At the r2SCAN+rVV10 level, silicon diselenide in P2_1/c, No. 14 shows a rate of change of the band gap with pressure of -92.9 meV/GPa, a theoretical band gap volume deformation potential of 1.36 eV, a theoretical direct-gap volume deformation potential aV of 1.42 eV and a modulus of hydrostatic compression of 14.6 GPa.
According to DFT (r2SCAN), Al2Sc6Ba7O19 in P6_3/mmc, No. 194 has a rate of change of the band gap with pressure of 12.2 meV/GPa, a theoretical band gap volume deformation potential of -1.47 eV, a theoretical direct-gap volume deformation potential aV of -1.47 eV and a modulus of hydrostatic compression of 121 GPa.
At the r2SCAN+rVV10 level, Zn2CaSb2 in P-3m1, No. 164 shows a rate of change of the band gap with pressure of 38.3 meV/GPa, a theoretical band gap volume deformation potential of -2.00 eV, a theoretical direct-gap volume deformation potential aV of -2.00 eV and a modulus of hydrostatic compression of 52.3 GPa.
According to DFT (r2SCAN), pyrochlore lanthanum stannate has a rate of change of the band gap with pressure of 51.0 meV/GPa, a theoretical band gap volume deformation potential of -8.84 eV, a theoretical direct-gap volume deformation potential aV of -8.84 eV and a modulus of hydrostatic compression of 173 GPa. In the lab, it shows a bulk modulus of 190 GPa (polycrystal, ultrasonic resonance).